Simulation summary

According to HSE06 hybrid DFT, PdInSn (space group P42/mmc) has a lowest zone-centre optic mode frequency (negative when imaginary) of 79.98 cm^-1.
At the r²SCAN+rVV10 level, BaSr2CaSnSeS4 (space group P1) shows a B0 of 45 GPa.
At the r²SCAN+rVV10 level, Rb2Er2HfTe6 (space group C2/m) shows an average electron effective mass of 0.58 m_e.
According to HSE06 hybrid DFT, a cadmium-on-silver antisite (Cd_Ag) in stannite Ag2CdGeSe4 (remark: further charges may be stable) has a (+1/0) CTL above the VBM of 0.86 eV and a (+1/0) CTL below the CBM of 0.01 eV.
According to GGA-PBEsol, Cs2Ba2BiSb (space group P-4m2) has a V/N of 51.2 Å³/atom.
At the r²SCAN+U level, Er2Co(SO4)2(TeO3)2 (space group P-1) shows a μ_Co (excl. 4f moments) of 2.61 μB.
According to r2SCAN meta-GGA, KYb(BH4)4 (space group C2/c) has a linear pressure coefficient of Eg of -27.2 meV/GPa, a calculated ∂Eg/∂(ln V) of 0.16 eV, a calculated volume deformation potential of the minimum direct band gap of 0.13 eV and a hydrostatic bulk modulus of 5.9 GPa.
At the r²SCAN with HSE06 band edges level, an aluminum self-interstitial (Al_i) in ordered Sc0.5Al0.5N (space group Pmc21) (remark: further charges may be stable) shows a (+3/+2) CTL above the VBM of 3.00 eV, a (+3/+2) CTL below the CBM of 1.23 eV, a (+2/+1) CTL above the VBM of 3.40 eV, a (+2/+1) CTL below the CBM of 0.83 eV, a (+1/0) CTL above the VBM of 4.18 eV and a (+1/0) CTL below the CBM of 0.04 eV.
At the r2SCAN meta-GGA level, La2RuAg (space group P2/m) shows a ρλ along the worst axis of 19.2 ×10⁻¹⁶ Ω m².
At the HSE06+SOC level, electron transport in BaCu2P2S6 (space group P-1) shows a Seebeck coefficient α for a doping density of 1e+18/cm³ at 900 K of -706 μV/K, a Seebeck coefficient α for a doping density of 1e+19/cm³ at 900 K of -508 μV/K, a Seebeck coefficient α for a doping density of 1e+20/cm³ at 900 K of -311 μV/K and a Seebeck coefficient α for a doping density of 1e+21/cm³ at 900 K of -124 μV/K.
At the GGA-PBEsol level, AlNbO4 (aluminum niobate) (space group I-4m2) (initial structure: I-4m2) shows a V/N of 11.4 Å³/atom.
According to r²SCAN+rVV10, Hg2InBi5 (space group Cm) has a B0 of 38 GPa.
According to r²SCAN+rVV10, C7H7NO3S (space group P-1) has a V/N of 9.6 Å³/atom. As measured, it has a volume of 10.10 Å³/atom (120 K, diffraction).
At the r2SCAN meta-GGA level, Mg4La2AlInO2 (space group I4/mmm) shows a density of 4.438 g/cm^3, an average nearest-neighbour interatomic distance of 2.514 Å, an a of 6.496 Å, a c-axis lattice parameter of 9.733 Å and a Mg-site bond length averaged over the 2 nearest neighbours of 2.297 Å.
According to HSE06+SOC, AgInTeSe (space group Cc) has an intrinsic conductivity normalised by the scattering time τ along the axis of highest σ at 600 K of 0.0011 ×10¹⁸ per Ω m s, an intrinsic conductivity normalised by the scattering time τ along the axis of highest σ at 900 K of 0.030 ×10¹⁸ per Ω m s, a second-highest principal conductivity over scattering time at 600 K without doping of 0.00096 ×10¹⁸ per Ω m s, a second-highest principal conductivity over scattering time at 900 K without doping of 0.026 ×10¹⁸ per Ω m s, an undoped electrical conductivity over relaxation time along the third principal axis at 600 K of 0.00092 ×10¹⁸ per Ω m s and an undoped electrical conductivity over relaxation time along the third principal axis at 900 K of 0.025 ×10¹⁸ per Ω m s.
According to r2SCAN meta-GGA, CoRu2Ga3 (space group P4/mmm) has a perceptual lightness L* of 71, an a* value of 6, a colour coordinate b* of 0.00 and a CIELAB chroma C* of 6.
At the HSE06+SOC level, InP/Zn0.5Cd0.5Se on InP(110) (remark: this method failed a lab check: barrier for electrons) shows a conduction-band edge of Zn0.5Cd0.5Se above that of InP of -0.0670 eV.
According to r2SCAN meta-GGA, LaTaO4 (lanthanum tantalate) (space group P21/c) has an electron effective mass along c of 0.35 m_e and an electron effective mass along b of 0.73 m_e.
According to GGA-PBEsol, the (11-20) surface of AlB3As4 (space group R3m) (5.2 Å film) has a γ_surf of 1.09 J m-2.
At the r2SCAN meta-GGA level, NbMo2Fe9 (space group R-3m) shows a Nb magnetic moment of -0.60 μB and a Mo magnetic moment of -0.06 μB.
At the r2SCAN meta-GGA level, a neutral phosphorus vacancy (V_P) (next to 3 Cu) in Sr2CoCuP2 (space group P-6m2) (24 atoms/cell) shows a density of electronic states g(E) within roughly 0.4 eV on either side of the Fermi level of 0.477 states/eV per atom, a spin polarisation in the vicinity of the Fermi level of -51.39 % and a maximum atom-resolved spin moment of 1.373 μB.
According to GGA-PBEsol, Gd2MoO2 (space group I4/mmm) has an a of 3.887 Å, a c-axis lattice parameter of 12.58 Å, a density of 7.731 g/cm^3, an average nearest-neighbour interatomic distance of 2.481 Å and an average distance d_avg from Gd to the 4 nearest atoms of 2.250 Å.
According to r2SCAN meta-GGA, Ca2IrInN (space group P4/mmm) has a ΔEf of -0.66 eV/atom.
According to HSE06 hybrid DFT, K2Hf3OF12 (space group R-3m) has a calculated minimum direct energy gap of 8.53 eV, a calculated band gap with SOC of 8.49 eV and a calculated lowest direct energy gap with spin–orbit effects of 8.49 eV.